DFT results

Crystal; Symmetry; System; Theory; Remark; Result; measured
R-Nb2O5; -; temp. 600 K; r2SCAN meta-GGA; -; "lattice thermal conductivity 4.8 W/(m K); isotopically pure lattice thermal conductivity 4.8 W/(m K); lattice thermal conductivity in 100 nm grains 4.1 W/(m K); lattice thermal diffusivity 1.8 mm²/s; isochoric heat capacity 2.70 MJ/(m³ K); heat capacity weighted anharmonic linewidth percent of frequency 6.1"; -
tetragonal BeO; #136; temp. 600 K; r2SCAN meta-GGA; -; "lattice thermal conductivity 73 W/(m K); isotopically pure lattice thermal conductivity 74 W/(m K); lattice thermal conductivity in 100 nm grains 50 W/(m K); lattice thermal diffusivity 15 mm²/s; isochoric heat capacity 4.79 MJ/(m³ K); heat capacity weighted anharmonic linewidth percent of frequency 0.95"; -
Gd2GeO5; C2/c; at 600 K; r2SCAN meta-GGA; -; "lattice thermal conductivity 1.5 W/(m K); isotopically pure lattice thermal conductivity 1.5 W/(m K); lattice thermal conductivity in 100 nm grains 1.4 W/(m K); lattice thermal diffusivity 0.58 mm²/s; isochoric heat capacity 2.63 MJ/(m³ K); heat capacity weighted anharmonic linewidth percent of frequency 5.2"; -
D019 GaMn3; -; temp. 300 K; r2SCAN meta-GGA; "metallic, and in good metals electrons carry most of the heat; the lattice part leaves out scattering by electrons, so may be too high"; "lattice thermal conductivity (a) 11 W/(m K); lattice thermal conductivity (b) 11 W/(m K); lattice thermal conductivity (c) 16 W/(m K)"; -
monoclinic O7Ti2Y2; #12; temp. 300 K; r2SCAN meta-GGA; -; "lattice thermal conductivity (a) 3.6 W/(m K); lattice thermal conductivity (b) 3.6 W/(m K); lattice thermal conductivity (c) 3.7 W/(m K)"; O7Ti2Y2 (Fd-3m): thermal conductivity 2.8 W/(m K) (single crystal, 295 K)
rhombohedral KO3Pd2; #166; temp. 300 K; r2SCAN meta-GGA; -; "lattice thermal conductivity (a) 11 W/(m K); lattice thermal conductivity (b) 11 W/(m K); lattice thermal conductivity (c) 2.9 W/(m K)"; -
YAl7N8; Cm; at 600 K; r2SCAN meta-GGA; -; "lattice thermal conductivity 18 W/(m K); isotopically pure lattice thermal conductivity 18 W/(m K); lattice thermal conductivity in 100 nm grains 12 W/(m K); lattice thermal diffusivity 5.6 mm²/s; isochoric heat capacity 3.23 MJ/(m³ K); heat capacity weighted anharmonic linewidth percent of frequency 0.88"; -
triclinic AsS4Y; #2; temp. 600 K; r²SCAN+rVV10; -; "lattice thermal conductivity (a) 1.8 W/(m K); lattice thermal conductivity (b) 1.3 W/(m K); lattice thermal conductivity (c) 0.52 W/(m K)"; -
MnP-type PdSi; Pnma; at 600 K; r2SCAN meta-GGA; "metallic, and in good metals electrons carry most of the heat; by r2SCAN, their part is 49 W/(m K) at 300 K; the lattice part leaves out scattering by electrons, so may be too high"; "lattice thermal conductivity 3.1 W/(m K); isotopically pure lattice thermal conductivity 3.1 W/(m K); lattice thermal conductivity in 100 nm grains 2.4 W/(m K); lattice thermal diffusivity 1.1 mm²/s; isochoric heat capacity 2.74 MJ/(m³ K); heat capacity weighted anharmonic linewidth percent of frequency 3.7"; -
Y2CuGe4O12; P-1; at 600 K; r2SCAN meta-GGA; -; "lattice thermal conductivity 2.2 W/(m K); isotopically pure lattice thermal conductivity 2.2 W/(m K); lattice thermal conductivity in 100 nm grains 1.9 W/(m K); lattice thermal diffusivity 0.77 mm²/s; isochoric heat capacity 2.85 MJ/(m³ K); heat capacity weighted anharmonic linewidth percent of frequency 4.9"; -
tetragonal Au2O4Pd; #130; temp. 600 K; r2SCAN meta-GGA; "metallic, and in good metals electrons carry most of the heat; the lattice part leaves out scattering by electrons, so may be too high"; "lattice thermal conductivity (a) 5.7 W/(m K); lattice thermal conductivity (b) 5.7 W/(m K); lattice thermal conductivity (c) 11 W/(m K)"; -
In7GaP8; F-43m; at 300 K; r²SCAN+rVV10; -; "lattice thermal conductivity 43 W/(m K); isotopically pure lattice thermal conductivity 43 W/(m K); lattice thermal conductivity in 100 nm grains 11 W/(m K); lattice thermal diffusivity 28 mm²/s; isochoric heat capacity 1.50 MJ/(m³ K); heat capacity weighted anharmonic linewidth percent of frequency 0.28"; -
rhombohedral Al2MgSe4; #166; temp. 300 K; r²SCAN+rVV10; -; "lattice thermal conductivity (a) 16 W/(m K); lattice thermal conductivity (b) 16 W/(m K); lattice thermal conductivity (c) 2.1 W/(m K)"; -
monoclinic Ge2MgO6Zn; #15; temp. 600 K; r2SCAN meta-GGA; -; "lattice thermal conductivity 3.0 W/(m K); isotopically pure lattice thermal conductivity 3.0 W/(m K); lattice thermal conductivity in 100 nm grains 2.4 W/(m K); lattice thermal diffusivity 0.87 mm²/s; isochoric heat capacity 3.41 MJ/(m³ K); heat capacity weighted anharmonic linewidth percent of frequency 4.0"; -
BaCaSi; P4/nmm; at 600 K; r2SCAN meta-GGA; -; "lattice thermal conductivity 1.1 W/(m K); isotopically pure lattice thermal conductivity 1.1 W/(m K); lattice thermal conductivity in 100 nm grains 0.96 W/(m K); lattice thermal diffusivity 0.92 mm²/s; isochoric heat capacity 1.21 MJ/(m³ K); heat capacity weighted anharmonic linewidth percent of frequency 4.5"; -
orthorhombic perovskite NdO3Rh; -; temp. 600 K; r2SCAN meta-GGA; -; "lattice thermal conductivity 3.7 W/(m K); isotopically pure lattice thermal conductivity 3.7 W/(m K); lattice thermal conductivity in 100 nm grains 3.0 W/(m K); lattice thermal diffusivity 1.2 mm²/s; isochoric heat capacity 3.19 MJ/(m³ K); heat capacity weighted anharmonic linewidth percent of frequency 4.0"; -
ZnNiFe4O8; R3m; at 600 K; r²SCAN+U; -; "lattice thermal conductivity 3.0 W/(m K); isotopically pure lattice thermal conductivity 3.0 W/(m K); lattice thermal conductivity in 100 nm grains 2.5 W/(m K); lattice thermal diffusivity 0.84 mm²/s; isochoric heat capacity 3.59 MJ/(m³ K); heat capacity weighted anharmonic linewidth percent of frequency 6.2"; -
Sr2LuNbO6; P21/c; at 600 K; r2SCAN meta-GGA; -; "lattice thermal conductivity (a) 1.8 W/(m K); lattice thermal conductivity (b) 1.7 W/(m K); lattice thermal conductivity (c) 1.8 W/(m K)"; -
zircon-type CaCrO4; -; temp. 300 K; r2SCAN meta-GGA; -; "lattice thermal conductivity (a) 4.5 W/(m K); lattice thermal conductivity (b) 4.5 W/(m K); lattice thermal conductivity (c) 6.5 W/(m K)"; -
ilmenite CdO3Sn; -; temp. 300 K; r2SCAN meta-GGA; -; "lattice thermal conductivity 8.4 W/(m K); isotopically pure lattice thermal conductivity 8.5 W/(m K); lattice thermal conductivity in 100 nm grains 4.6 W/(m K); lattice thermal diffusivity 3.3 mm²/s; isochoric heat capacity 2.52 MJ/(m³ K); heat capacity weighted anharmonic linewidth percent of frequency 1.7"; -
AgTiTeO6; C2/c; at 600 K; r2SCAN meta-GGA; -; "lattice thermal conductivity 3.1 W/(m K); isotopically pure lattice thermal conductivity 3.2 W/(m K); lattice thermal conductivity in 100 nm grains 2.6 W/(m K); lattice thermal diffusivity 1.0 mm²/s; isochoric heat capacity 3.07 MJ/(m³ K); heat capacity weighted anharmonic linewidth percent of frequency 3.6"; -
orthorhombic GeLu2O5; #62; temp. 600 K; r2SCAN meta-GGA; -; "lattice thermal conductivity 4.5 W/(m K); isotopically pure lattice thermal conductivity 4.5 W/(m K); lattice thermal conductivity in 100 nm grains 3.1 W/(m K); lattice thermal diffusivity 1.5 mm²/s; isochoric heat capacity 3.08 MJ/(m³ K); heat capacity weighted anharmonic linewidth percent of frequency 4.7"; -
orthorhombic BaCu2Se4Sn; #40; temp. 300 K; r²SCAN+rVV10; -; "lattice thermal conductivity 1.3 W/(m K); isotopically pure lattice thermal conductivity 1.3 W/(m K); lattice thermal conductivity in 100 nm grains 0.88 W/(m K); lattice thermal diffusivity 0.86 mm²/s; isochoric heat capacity 1.53 MJ/(m³ K); heat capacity weighted anharmonic linewidth percent of frequency 4.6"; -
orthorhombic BCuSSe; #24; temp. 600 K; r2SCAN meta-GGA; -; "lattice thermal conductivity (a) 3.0 W/(m K); lattice thermal conductivity (b) 3.0 W/(m K); lattice thermal conductivity (c) 3.6 W/(m K)"; -